crystal & symmetry & system & theory & remark & highest-frequency Γ mode without LO–TO splitting [cm⁻¹] & experiment \\
\hline
magnesium scandium sulfide MgScS$_2$ & R$\bar{3}$m & - & DFT-PBEsol & without LO-TO splitting & 309 & - \\
Mg2Be3S4Se & Imm2 & - & PET-MAD-S 1.6 (machine-learned potential) & without LO-TO splitting & 604 & - \\
rubidium difluorophosphate & Pnma & - & DFT-r2SCAN & without LO-TO splitting & 1322 & - \\
lithium zirconium ruthenium arsenide LiZrRuAs & F$\bar{4}$3m & - & PET-OMAD-S (machine-learned potential) & without LO-TO splitting & 383 & - \\
Li2SiS3 & Cmc21 & at 4 GPa & r2SCAN+D3(BJ) & without LO-TO splitting & 623 & - \\
rock-salt lead(II) telluride & - & - & PET-MAD, harmonic, on a structure that the potential relaxed and DFT didn't & without LO-TO splitting & 35 & highest zone-centre phonon 31.7 cm⁻¹ (a transverse optical mode, at 300 K) \\
BeHg$_3$TeS$_3$ & R3m & - & DFT-HSE06 & without LO-TO splitting & 499 & - \\
Mg₂EuAs₂ & P3̄m1, trigonal & - & DFT-r2SCAN & without LO-TO splitting & 274 & - \\